Calculated properties

disodium oxide (#225) by HSE06 -> calculated band gap 3.40 eV
bismuth manganite (#14) by r2SCAN+U -> calculated band gap 0.26 eV; vs measured: BiMnO3 (monoclinic distorted perovskite, C2/c): band gap 0.9 eV (powder, soft X-ray emission and absorption)
LiPb2F5 (Cmc21) by HSE06 -> calculated band gap 5.78 eV
Nd2TiO2S3 (#12) by r2SCAN (remark: 4f levels left out) -> calculated band gap 0.65 eV